First-principles data

1. tetragonal BaO₂: an optimally tuned hybrid (PBE-based) tuned short-range exact-exchange admixture 34.6 %, WF spread Ω for the orbital used to tune the hybrid 1.81 Å²
2. PdGa2 in Fm-3m: hybrid DFT (HSE06) ΔE_f -0.54 eV per atom
3. UNBr in P4/nmm: r2SCAN+rVV10 bulk modulus B 50 GPa
4. ZnBeSe₂ in Pmn2₁, holes: r2SCAN+SOC thermopower S with 1e+18 carriers/cm³ at 600 K 553 uV/K, thermopower S with 1e+19 carriers/cm³ at 600 K 357 uV/K, thermopower S with 1e+20 carriers/cm³ at 600 K 178 uV/K, thermopower S with 1e+21 carriers/cm³ at 600 K 70 uV/K
5. Au(111) [Fm3̄m]/CsBr(110) [Pm3̄m] interface: r2SCAN+rVV10 (remark: this method failed a lab check: work of separation) work of separation per unit area 0.454 J m-2
6. USbSe in P4/nmm: r2SCAN+rVV10 imaginary part of the interband dielectric function at 0.5 eV 23, imaginary part of the interband dielectric function at 0.75 eV 19, imaginary part of the interband dielectric function at 1 eV 34, imaginary part of the interband dielectric function at 1.25 eV 15, imaginary part of the interband dielectric function at 1.5 eV 7.9, imaginary part of the interband dielectric function at 2 eV 5.2
7. Cu3Ti2Nb2O12 in Pn-3: r2SCAN+U ΔE_f -2.39 eV per atom
8. spurrite (Ca₅Si₂O₈(CO₃)): DFT (r2SCAN) bulk/shear modulus ratio 1.69, longitudinal sound velocity 7.03 km/s, speed of sound (transverse waves) 4.04 km/s, average sound velocity 4.49 km/s, Debye temperature θ_D 572 K, amorphous limit of the lattice thermal conductivity 1.5 W/(m·K)
9. MgNiCo₅O₁₂ in P1: r2SCAN+U+rVV10 absolute value of the nuclear quadrupole coupling constant of nickel 11.3 MHz, highest pure quadrupole resonance frequency of nickel 5.90 MHz
10. rhombohedral Ni₃C, +2% biaxial strain in the (10-10) plane: DFT (LDA) density of states N(E) averaged over approximately E_F ± 0.2 eV 0.649 states/eV per atom, strain energy per atom 6.250 meV/atom, mean in-plane normal stress in the tension-positive convention 5.479 GPa
11. MgCd₇Te₈ in F4̄3m, vacancy on the Cd sublattice (V_{Cd}), site 4b at 0.5 0.5 0.5: r2SCAN+rVV10 with HSE06 band edges (remark: further charges may be stable) transition level ε(-1/-2) measured from the VBM 0.73 eV, transition level ε(-1/-2) measured down from the CBM 1.03 eV
12. NdIrIn2 in Cmcm: DFT (r2SCAN) ΔE_f -0.66 eV per atom
13. MnAmSbO₆ in P3̄1c: r2SCAN+U mean Mn Bader volume 6.7 Å³, mean Am Bader volume 18.1 Å³, mean Sb Bader volume 8.9 Å³, mean O Bader volume 13.5 Å³
14. CsClO₂ in Cmcm: DFT (r2SCAN) band gap pressure coefficient -78.5 meV/GPa, computed dE_g/d ln V 1.25 eV, computed direct-gap volume deformation potential a_V 0.84 eV, modulus of hydrostatic compression 15.9 GPa
15. Zn₂TiO₄ (101) in Imma, top layer a half layer of Zn, then Zn and 4 O: DFT (r2SCAN) E_surf 1.10 J m-2
16. CoₓFe₁₋ₓAl (x = 0.5) in Pm3̄m, disordered solid solution: DFT (r2SCAN) average magnitude of the local Co spin moment (atomic spheres) 0.41 Bohr magnetons, average magnitude of the local Fe spin moment (atomic spheres) 1.63 Bohr magnetons
17. ScHfN₂ in P6₃/mmc: HISS density of states N(E) averaged over approximately E_F ± 0.4 eV 0.220 states/eV per atom
18. LiPN₂ in I4̄2d: DFT (r2SCAN) electron–LO-phonon coupling constant α_e 1.03, conduction-band polaron binding energy 115 meV, m*_pol (electron) 0.54 m₀, hole Fröhlich coupling constant 1.78, stabilisation energy of the hole polaron 202 meV, polaronic hole mass 1.9 m₀
19. RbLi2Bi in R-3m: WC (remark: without LO-TO splitting) highest phonon wavenumber at q = 0 (without LO–TO splitting) 377 cm-1
20. K₃HgZn₂F₉ in P3̄m1: DFT (r2SCAN) V/N 14.8 Å3/atom
21. Y₄Pt₃Ga in Pmm2: DFT (r2SCAN) (remark: metallic, and in good metals electrons carry most of the heat) bulk/shear modulus ratio 3.09, longitudinal sound velocity 3.90 km/s, speed of sound (transverse waves) 1.85 km/s, average sound velocity 2.09 km/s, Debye temperature θ_D 220 K, amorphous limit of the lattice thermal conductivity 0.53 W/(m·K)
22. ZrSeHI in R3m, sheet, 2 layers: PET-MAD-S 1.6+D3(BJ) (machine-learned potential) cleavage energy 0.37 J m-2
23. Y₂ON in C2/c: DFT (r2SCAN) imaginary part of the interband dielectric function at 0.5 eV 27, imaginary part of the interband dielectric function at 0.75 eV 7.8, imaginary part of the interband dielectric function at 1 eV 2.8, imaginary part of the interband dielectric function at 1.25 eV 1.4, imaginary part of the interband dielectric function at 1.5 eV 0.78, imaginary part of the interband dielectric function at 2 eV 0.44
24. Li(111) [Im3̄m]/YbPd(111) [Pm3̄m] interface, coincidence cell 3: r2SCAN+rVV10 work of separation per unit area 2.13 J m-2, minimum interfacial distance 2.63 angstrom
25. LiCu3MnSe4 in P-43m: DFT (r2SCAN) magnetic moment 0.33 μ_B/atom
26. La₅In₄Sn in P4/mmm: DFT (r2SCAN) imaginary part of the interband dielectric function at 0.5 eV 33, imaginary part of the interband dielectric function at 0.75 eV 38, imaginary part of the interband dielectric function at 1 eV 48, imaginary part of the interband dielectric function at 1.25 eV 36, imaginary part of the interband dielectric function at 1.5 eV 29, imaginary part of the interband dielectric function at 2 eV 23
27. K₃Nb₂S₁₁ in C2/c: r2SCAN+rVV10 shifted to the HSE06 gap n (λ = 589 nm, E at 29° to c) 2.49, refractive index n along [010] at λ = 589 nm 2.49, refractive index at 589 nm in a direction 18° from the a axis 2.70
28. CrON in C2/m: DFT (r2SCAN) mean Cr spin moment together with the spin it induces in its surroundings 2 Bohr magnetons
29. gamma-TiCu in P4/nmm: hybrid DFT (HSE06) V/N 14.2 Å3/atom [observed: volume 14.22 Å³/atom (diffraction)]
30. LiCd₂MoF₈ in Cmmm: r2SCAN+U magnetic moment 0.25 μ_B/atom
31. sapphire (Al₂O₃), Ga substituting for Al adjacent to Zn substituting for Al (Ga_{Al}–Zn_{Al}): DFT (r2SCAN) (remark: some electrons of Ga_Al–Zn_Al(-3) may be the host's own) transition level ε(-1/-3) measured from the VBM 7.09 eV
32. NaGdFeH₆ in F4̄3m, Gd-155 Mossbauer data: DFT (r2SCAN) Gd IS (vs. SmPd₃ source) 0.48 mm/s, quadrupolar coupling constant at the Gd nucleus 0.00 mm/s